Calculated properties

Task: estimate the r2SCAN meta-GGA result for caesium uranate [I4/mmm] (T/K = 300).
Answer: lattice thermal conductivity (kL) 3.8 W m⁻¹ K⁻¹, isotopically pure κph 3.8 W m⁻¹ K⁻¹, lattice thermal conductivity at a grain size of 100 nm 3.1 W m⁻¹ K⁻¹, thermal diffusivity α (lattice only) 2.2 mm²/s, isochoric heat capacity per unit volume 1.74 MJ/(m³ K) and heat-capacity-weighted anharmonic linewidth (% of frequency) 2.6

Q: What does r2SCAN meta-GGA give for the lanthanum gallium iridium oxide LaGaIrO6 [P-31c] (T/K = 300)?
A: The lattice thermal conductivity (kL) is 3.6 W m⁻¹ K⁻¹, the isotopically pure κph is 3.6 W m⁻¹ K⁻¹, the lattice thermal conductivity at a grain size of 100 nm is 2.9 W m⁻¹ K⁻¹, the thermal diffusivity α (lattice only) is 1.5 mm²/s, the isochoric heat capacity per unit volume is 2.41 MJ/(m³ K) and the heat-capacity-weighted anharmonic linewidth (% of frequency) is 2.4.

Task: estimate the r2SCAN meta-GGA result for monoclinic KErW (T/K = 300).
Answer: lattice thermal conductivity (κl) along [100] 2.3 W m⁻¹ K⁻¹, b-direction phonon thermal conductivity kph 2.0 W m⁻¹ K⁻¹ and c-axis lattice thermal conductivity 3.2 W m⁻¹ K⁻¹

Q: What does r2SCAN meta-GGA give for T′-neodymium copper oxide (T/K = 300)?
A: The lattice thermal conductivity (κl) along [100] is 8.7 W m⁻¹ K⁻¹, the b-direction phonon thermal conductivity kph is 8.7 W m⁻¹ K⁻¹ and the c-axis lattice thermal conductivity is 4.4 W m⁻¹ K⁻¹.

Task: estimate the r2SCAN meta-GGA result for the samarium zirconium sulfide Sm2ZrS5 [Pnma] (T/K = 600).
Answer: lattice thermal conductivity (κl) along [100] 1.2 W m⁻¹ K⁻¹, b-direction phonon thermal conductivity kph 1.9 W m⁻¹ K⁻¹ and c-axis lattice thermal conductivity 1.6 W m⁻¹ K⁻¹

Q: What does r2SCAN+rVV10 give for the copper tungsten telluride Cu2WTe4 [P-42m] (T/K = 600)?
A: The lattice thermal conductivity (κl) along [100] is 2.0 W m⁻¹ K⁻¹, the b-direction phonon thermal conductivity kph is 2.0 W m⁻¹ K⁻¹ and the c-axis lattice thermal conductivity is 0.49 W m⁻¹ K⁻¹.

Q: What does r2SCAN meta-GGA give for long-period superstructure ε-Cu3Sn (T/K = 300) (remark: metallic, and in good metals electrons carry most of the heat; the lattice part leaves out scattering by electrons, so may be too high)?
A: The lattice thermal conductivity (kL) is 1.5 W m⁻¹ K⁻¹, the isotopically pure κph is 1.5 W m⁻¹ K⁻¹, the lattice thermal conductivity at a grain size of 100 nm is 1.5 W m⁻¹ K⁻¹, the thermal diffusivity α (lattice only) is 0.54 mm²/s, the isochoric heat capacity per unit volume is 2.84 MJ/(m³ K) and the heat-capacity-weighted anharmonic linewidth (% of frequency) is 5.2.
Measurements on Cu3Sn (ε, orthorhombic, Cmcm) find a thermal conductivity of 0.704 W/(cm K).

Q: What does r2SCAN meta-GGA give for the calcium silver vanadium oxide CaAg2V4O12 [P4/nbm] (T/K = 600)?
A: The lattice thermal conductivity (κl) along [100] is 1.2 W m⁻¹ K⁻¹, the b-direction phonon thermal conductivity kph is 1.2 W m⁻¹ K⁻¹ and the c-axis lattice thermal conductivity is 1.1 W m⁻¹ K⁻¹.

Q: What does r2SCAN+rVV10 give for HgCd2Te3 [Cmc21] (at 300 K)?
A: The lattice thermal conductivity (κl) along [100] is 0.77 W m⁻¹ K⁻¹, the b-direction phonon thermal conductivity kph is 0.76 W m⁻¹ K⁻¹ and the c-axis lattice thermal conductivity is 0.93 W m⁻¹ K⁻¹.

Task: estimate the r2SCAN meta-GGA result for MnFe3Te4 [Cm] (at 300 K).
Answer: lattice thermal conductivity (κl) along [100] 2.8 W m⁻¹ K⁻¹, b-direction phonon thermal conductivity kph 2.6 W m⁻¹ K⁻¹ and c-axis lattice thermal conductivity 3.2 W m⁻¹ K⁻¹

Q: What does r2SCAN meta-GGA give for Ag2InGaO4 [P-3m1] (at 300 K)?
A: The lattice thermal conductivity (kL) is 13 W m⁻¹ K⁻¹, the isotopically pure κph is 13 W m⁻¹ K⁻¹, the lattice thermal conductivity at a grain size of 100 nm is 8.2 W m⁻¹ K⁻¹, the thermal diffusivity α (lattice only) is 5.2 mm²/s, the isochoric heat capacity per unit volume is 2.53 MJ/(m³ K) and the heat-capacity-weighted anharmonic linewidth (% of frequency) is 2.4.

Task: estimate the r2SCAN meta-GGA result for GePN3 [P21] (at 600 K).
Answer: lattice thermal conductivity (κl) along [100] 23 W m⁻¹ K⁻¹, b-direction phonon thermal conductivity kph 27 W m⁻¹ K⁻¹ and c-axis lattice thermal conductivity 22 W m⁻¹ K⁻¹

Q: What does r2SCAN meta-GGA give for the sodium lithium iridium oxide Na2LiIrO4 [P2/m] (T/K = 300)?
A: The lattice thermal conductivity (kL) is 7.2 W m⁻¹ K⁻¹, the isotopically pure κph is 7.2 W m⁻¹ K⁻¹, the lattice thermal conductivity at a grain size of 100 nm is 5.7 W m⁻¹ K⁻¹, the thermal diffusivity α (lattice only) is 2.3 mm²/s, the isochoric heat capacity per unit volume is 3.07 MJ/(m³ K) and the heat-capacity-weighted anharmonic linewidth (% of frequency) is 2.6.

Task: estimate the r2SCAN meta-GGA result for the lanthanum indium gallium oxide La3In2Ga3O12 [Ia-3d] (T/K = 600).
Answer: lattice thermal conductivity (kL) 3.8 W m⁻¹ K⁻¹, isotopically pure κph 4.0 W m⁻¹ K⁻¹, lattice thermal conductivity at a grain size of 100 nm 2.6 W m⁻¹ K⁻¹, thermal diffusivity α (lattice only) 1.3 mm²/s, isochoric heat capacity per unit volume 2.85 MJ/(m³ K) and heat-capacity-weighted anharmonic linewidth (% of frequency) 3.4

Task: estimate the r2SCAN meta-GGA result for CaPO3 [P21/c] (T/K = 300).
Answer: lattice thermal conductivity (κl) along [100] 5.5 W m⁻¹ K⁻¹, b-direction phonon thermal conductivity kph 2.7 W m⁻¹ K⁻¹ and c-axis lattice thermal conductivity 4.3 W m⁻¹ K⁻¹

Task: estimate the r2SCAN+rVV10 result for the rubidium lanthanum cerium sulfide Rb4LaCe3S8 [R-3m] (T/K = 300).
Answer: lattice thermal conductivity (kL) 3.6 W m⁻¹ K⁻¹, isotopically pure κph 3.6 W m⁻¹ K⁻¹, lattice thermal conductivity at a grain size of 100 nm 2.6 W m⁻¹ K⁻¹, thermal diffusivity α (lattice only) 2.7 mm²/s, isochoric heat capacity per unit volume 1.32 MJ/(m³ K) and heat-capacity-weighted anharmonic linewidth (% of frequency) 1.9

Q: What does r2SCAN+U give for the magnesium molybdenum oxide Mg2MoO4 [P4122] (T/K = 600)?
A: The lattice thermal conductivity (κl) along [100] is 7.1 W m⁻¹ K⁻¹, the b-direction phonon thermal conductivity kph is 7.1 W m⁻¹ K⁻¹ and the c-axis lattice thermal conductivity is 6.6 W m⁻¹ K⁻¹.

Q: What does r2SCAN meta-GGA give for the copper manganese selenide Cu3MnSe4 [I-42m] (T/K = 300) (remark: metallic, and in good metals electrons carry most of the heat; the lattice part leaves out scattering by electrons, so may be too high)?
A: The lattice thermal conductivity (κl) along [100] is 3.9 W m⁻¹ K⁻¹, the b-direction phonon thermal conductivity kph is 3.9 W m⁻¹ K⁻¹ and the c-axis lattice thermal conductivity is 4.0 W m⁻¹ K⁻¹.

Q: What does r2SCAN meta-GGA give for HfTiSi2O8 [I-4m2] (at 600 K)?
A: The lattice thermal conductivity (kL) is 5.1 W m⁻¹ K⁻¹, the isotopically pure κph is 5.2 W m⁻¹ K⁻¹, the lattice thermal conductivity at a grain size of 100 nm is 4.3 W m⁻¹ K⁻¹, the thermal diffusivity α (lattice only) is 1.5 mm²/s, the isochoric heat capacity per unit volume is 3.53 MJ/(m³ K) and the heat-capacity-weighted anharmonic linewidth (% of frequency) is 3.2.

Task: estimate the r2SCAN meta-GGA result for BaGeSi3O9 [P-6c2] (T/K = 300).
Answer: lattice thermal conductivity (kL) 4.3 W m⁻¹ K⁻¹, isotopically pure κph 4.4 W m⁻¹ K⁻¹, lattice thermal conductivity at a grain size of 100 nm 3.3 W m⁻¹ K⁻¹, thermal diffusivity α (lattice only) 2.1 mm²/s, isochoric heat capacity per unit volume 2.08 MJ/(m³ K) and heat-capacity-weighted anharmonic linewidth (% of frequency) 1.5

Task: estimate the r2SCAN meta-GGA result for the calcium palladium oxide Ca4PdO6 [R-3c] (T/K = 600).
Answer: lattice thermal conductivity (kL) 2.3 W m⁻¹ K⁻¹, isotopically pure κph 2.3 W m⁻¹ K⁻¹, lattice thermal conductivity at a grain size of 100 nm 2.1 W m⁻¹ K⁻¹, thermal diffusivity α (lattice only) 0.75 mm²/s, isochoric heat capacity per unit volume 3.09 MJ/(m³ K) and heat-capacity-weighted anharmonic linewidth (% of frequency) 4.8

Q: What does r2SCAN meta-GGA give for the calcium zirconium titanium oxide Ca2ZrTiO6 [P21/c] (T/K = 600)?
A: The lattice thermal conductivity (κl) along [100] is 2.6 W m⁻¹ K⁻¹, the b-direction phonon thermal conductivity kph is 2.6 W m⁻¹ K⁻¹ and the c-axis lattice thermal conductivity is 2.6 W m⁻¹ K⁻¹.

Q: What does r2SCAN meta-GGA give for BaSi4O9 [P-6c2] (T/K = 600)?
A: The lattice thermal conductivity (κl) along [100] is 2.2 W m⁻¹ K⁻¹, the b-direction phonon thermal conductivity kph is 2.2 W m⁻¹ K⁻¹ and the c-axis lattice thermal conductivity is 5.2 W m⁻¹ K⁻¹.

Task: estimate the r2SCAN+U result for MnCrAsO6 [P42nm] (T/K = 300).
Answer: lattice thermal conductivity (κl) along [100] 37 W m⁻¹ K⁻¹, b-direction phonon thermal conductivity kph 37 W m⁻¹ K⁻¹ and c-axis lattice thermal conductivity 49 W m⁻¹ K⁻¹

Q: What does r2SCAN+rVV10 give for the calcium bismuth telluride Ca3BiTe [Cmce] (T/K = 600)?
A: The lattice thermal conductivity (kL) is 0.66 W m⁻¹ K⁻¹, the isotopically pure κph is 0.66 W m⁻¹ K⁻¹, the lattice thermal conductivity at a grain size of 100 nm is 0.56 W m⁻¹ K⁻¹, the thermal diffusivity α (lattice only) is 0.52 mm²/s, the isochoric heat capacity per unit volume is 1.26 MJ/(m³ K) and the heat-capacity-weighted anharmonic linewidth (% of frequency) is 5.7.

Q: What does r2SCAN+rVV10 give for CdZnTeSe [R3m] (T/K = 300)?
A: The lattice thermal conductivity (κl) along [100] is 7.0 W m⁻¹ K⁻¹, the b-direction phonon thermal conductivity kph is 7.0 W m⁻¹ K⁻¹ and the c-axis lattice thermal conductivity is 6.2 W m⁻¹ K⁻¹.

Task: estimate the r2SCAN meta-GGA result for Tm2Cu(SO4)2(TeO3)2 [P-1] (T/K = 300).
Answer: lattice thermal conductivity (κl) along [100] 2.5 W m⁻¹ K⁻¹, b-direction phonon thermal conductivity kph 1.7 W m⁻¹ K⁻¹ and c-axis lattice thermal conductivity 1.8 W m⁻¹ K⁻¹

Task: estimate the r2SCAN+rVV10 result for thallium bismuth diselenide [R-3m] (T/K = 300).
Answer: lattice thermal conductivity (κl) along [100] 1.2 W m⁻¹ K⁻¹, b-direction phonon thermal conductivity kph 1.2 W m⁻¹ K⁻¹ and c-axis lattice thermal conductivity 0.93 W m⁻¹ K⁻¹
Measurements on it find a thermal conductivity of 1.1 W/(m K) (300 K, less the electrons' part).

Task: estimate the r2SCAN meta-GGA result for CuHg2BS4 [I-4] (T/K = 300).
Answer: lattice thermal conductivity (κl) along [100] 0.94 W m⁻¹ K⁻¹, b-direction phonon thermal conductivity kph 0.94 W m⁻¹ K⁻¹ and c-axis lattice thermal conductivity 0.59 W m⁻¹ K⁻¹

Task: estimate the r2SCAN+rVV10 result for the cesium telluride Cs2Te5 [Cmcm] (T/K = 300).
Answer: lattice thermal conductivity (κl) along [100] 0.59 W m⁻¹ K⁻¹, b-direction phonon thermal conductivity kph 0.46 W m⁻¹ K⁻¹ and c-axis lattice thermal conductivity 0.88 W m⁻¹ K⁻¹

Task: estimate the r2SCAN+rVV10 result for Ba2Ag2AsP [P-6m2] (at 600 K).
Answer: lattice thermal conductivity (κl) along [100] 1.5 W m⁻¹ K⁻¹, b-direction phonon thermal conductivity kph 1.5 W m⁻¹ K⁻¹ and c-axis lattice thermal conductivity 1.3 W m⁻¹ K⁻¹

Task: estimate the r2SCAN meta-GGA result for PtSi3P2 [P1] (T/K = 300).
Answer: lattice thermal conductivity (kL) 28 W m⁻¹ K⁻¹, isotopically pure κph 29 W m⁻¹ K⁻¹, lattice thermal conductivity at a grain size of 100 nm 8.0 W m⁻¹ K⁻¹, thermal diffusivity α (lattice only) 14 mm²/s, isochoric heat capacity per unit volume 1.98 MJ/(m³ K) and heat-capacity-weighted anharmonic linewidth (% of frequency) 0.34